At the r2SCAN + SOC level, C8H8Br2CdN2S2 (P-1) shows a r2SCAN+SOC band gap of 3.06 eV.

At the r2SCAN + SOC level, RbTlB2Br8 (R-3) shows a r2SCAN+SOC band gap of 4.23 eV.

At the r2SCAN + SOC level, Be2CdSe3 (Fdd2) shows a r2SCAN+SOC band gap of 2.81 eV.

According to r2SCAN + SOC, BiSrS2F (P4/nmm) has a r2SCAN+SOC band gap of 0.51 eV. Experimentally, it has an optical gap of 1.07 eV (at an unstated temperature, by optical absorption, on a powder).

According to r2SCAN + SOC, Ca4AsTe2Cl (P2/m) has a r2SCAN+SOC band gap of 1.15 eV.

At the r2SCAN + SOC level, AlCuLa2Se5 (Cmc2_1) shows a r2SCAN+SOC band gap of 1.14 eV.

At the r2SCAN + SOC level, HfNa2Ge2O7 (P-1) shows a r2SCAN+SOC band gap of 4.46 eV.

At the r2SCAN + SOC level, Cs3NbSe4 (Pnma) shows a r2SCAN+SOC band gap of 2.40 eV.

According to r2SCAN + SOC, MgCO3 (P321) has a r2SCAN+SOC band gap of 5.65 eV.

At the r2SCAN + SOC level, ScMg2PN4 (Pmn2_1) shows a r2SCAN+SOC band gap of 3.15 eV.

At the r2SCAN + SOC level, SrAsO3 (P1) shows a r2SCAN+SOC band gap of 3.89 eV.

According to r2SCAN + SOC, Tl3AsO4 (P63) has a r2SCAN+SOC band gap of 2.80 eV.

According to r2SCAN + SOC, Be2BiRbF8 (R32) has a r2SCAN+SOC band gap of 4.89 eV.

According to r2SCAN + SOC, CaSi(BO3)2 (R-3) has a r2SCAN+SOC band gap of 6.73 eV.

At the r2SCAN + SOC level, LaBaLiCl6 (P-31c) shows a r2SCAN+SOC band gap of 5.18 eV.

According to r2SCAN + SOC, Mg2PO5H (Pnma) has a r2SCAN+SOC band gap of 5.85 eV.

At the r2SCAN + SOC level, Ba6As3Br2Cl (P-3m1) shows a r2SCAN+SOC band gap of 1.34 eV.

At the r2SCAN + SOC level, ordered W0.75Mo0.25Te2 (P-6m2) shows a r2SCAN+SOC band gap of 0.70 eV.

According to r2SCAN + SOC, C12H14N2O2S (P2_1) has a r2SCAN+SOC band gap of 3.85 eV.

At the r2SCAN + SOC level, ordered MgSn0.5Si0.5P2 (I-4) shows a r2SCAN+SOC band gap of 1.96 eV.

At the r2SCAN + SOC level, ordered Ba0.5Sr1.5Ge (Pmc2_1) shows a r2SCAN+SOC band gap of 0.37 eV.

According to r2SCAN + SOC, Cu2S (Pnma) has a r2SCAN+SOC band gap of 0.11 eV. In the lab, Cu2S (chalcocite, P21/c) shows a band gap of 1.2 eV (direct).

At the r2SCAN + SOC level, In2SrSi2O8 (P2_1/c) shows a r2SCAN+SOC band gap of 3.25 eV.

At the r2SCAN + SOC level, InSbS4 (P2/m) shows a r2SCAN+SOC band gap of 0.59 eV.

At the r2SCAN + SOC level, C2H5CdN3O5S (P-1) shows a r2SCAN+SOC band gap of 5.13 eV.

According to r2SCAN + SOC, Sc2BeCeN4 (Cmcm) has a r2SCAN+SOC band gap of 0.46 eV.

At the r2SCAN + SOC level, ZnHgBaF6 (P312) shows a r2SCAN+SOC band gap of 3.42 eV.

At the r2SCAN + SOC level, AgTlF4 (Cmmm) shows a r2SCAN+SOC band gap of 0.20 eV.

At the r2SCAN + SOC level, Sn2Sr3Li4N6 (C2/m) shows a r2SCAN+SOC band gap of 1.88 eV.

According to r2SCAN + SOC, Lu2Na2B2TeO10 (P2_1/c) has a r2SCAN+SOC band gap of 3.77 eV.

According to r2SCAN + SOC, ordered RbBr0.5Cl0.5 (R-3m) has a r2SCAN+SOC band gap of 4.97 eV.

At the r2SCAN + SOC level, C12H26Cl4N2O2Pt (P-1) shows a r2SCAN+SOC band gap of 2.43 eV.